Simulation summary

DFT-PBEsol gives Li$_2$IrIn (No. 216) a cell volume per atom of 15.1 Å^3/atom. Experiment gives Li2IrIn (Fm-3m) a volume of 17.01 Å³/atom (diffraction). DFT-HSE06 predicts that Al substituting for Cd (site 2 of 6) in CdO (P3m1) (1 in 24) (remark: doubtful: it includes the strain energy of another functional's geometry) has a ΔE$_{sub}$ of -4.73 eV. r2SCAN+rVV10 predicts that BaGa2GeSe6 (P1) has an abs(C$_Q$) for Ge of 4.88 MHz and a highest-frequency Ge NQR line of 0.794 MHz. DFT-r2SCAN gives SiF$_4$ (No. 217) a cell volume per atom of 15.5 Å^3/atom. In the lab, SiF4 (I-43m) shows a volume of 15.83 Å³/atom (diffraction). r2SCAN+rVV10 gives C$_{21}$H$_{16}$N$_2$ (No. 2) a m$_h$* along b of 2.2 m_e and a hole effective mass at 16° from the normal to the ab plane of 34 m_e. DFT-r2SCAN gives the Mössbauer signal from 193Ir nuclei in Hf$_4$Ir$_7$Ga$_6$ (No. 229) an average Mössbauer isomer shift (IS) referenced to iridium metal of 0.10 mm/s. DFT-r2SCAN gives PaRuIn (C2/m) a cell volume per atom of 22.1 Å^3/atom. DFT-r2SCAN predicts that Mg$_3$Zn$_5$ (No. 65) has a wavelength of the dip in R(λ) of 720 nm and a dip reflectance of 83 %. r2SCAN+rVV10 predicts that C$_8$H$_{10}$N$_8$O$_4$Zn$_2$ (No. 15) has an effective mass of electrons at an angle of 7° to the crystallographic c axis of 2.7 m_e, an effective electron mass at 7° to the a* axis of 9.8 m_e and an electron effective mass along [010] of 22 m_e. DFT-r2SCAN gives ZnInGaS$_4$ (No. 82) (at 300 K) a frequency at 50% cumulative lattice thermal conductivity for 100 nm grains of 53 cm^-1 and a frequency at 90% cumulative lattice thermal conductivity for 100 nm grains of 88 cm^-1. DFT-HSE06 gives PbZrO3 (I4/mcm) a calculated smallest direct gap of 3.32 eV, a calculated energy gap including spin-orbit interaction of 2.79 eV and a calculated minimum direct band gap with spin-orbit coupling of 2.98 eV. r2SCAN+U predicts that Sr$_5$Fe$_5$O$_{14}$ (No. 47) has a bulk modulus K of 151 GPa. DFT-r2SCAN gives Ba$_3$Ge$_6$O$_{12}$N$_2$ (No. 147) a Ba 5p orbital occupancy per atom of 5.9, a VBM-referenced center of mass of the occupied Ba 5p partial DOS of -10.21 eV, a Ge 4s orbital occupancy per atom of 0.6, a VBM-referenced center of mass of the occupied Ge 4s partial DOS of -7.26 eV, a Ge 4p orbital occupancy per atom of 1.0 and a VBM-referenced center of mass of the occupied Ge 4p partial DOS of -3.98 eV. DFT-PBEsol predicts that CoTi$_3$Cu$_4$ (No. 99) (on the lattice of CoNi3Cu4) has a mean density of states in a window of roughly ±0.2 eV centred on E$_F$ of 0.961 states/eV per atom. r2SCAN+rVV10 gives monoclinic Pb₂CeF₈ (C2/m) an electron effective mass along [010] of 6.3 m_e. DFT-r2SCAN predicts that ScTa$_5$Ru$_6$ (No. 65) has a μ_0M_s of 0.10 T and a spin polarization of the density of states at the Fermi level of 57 %.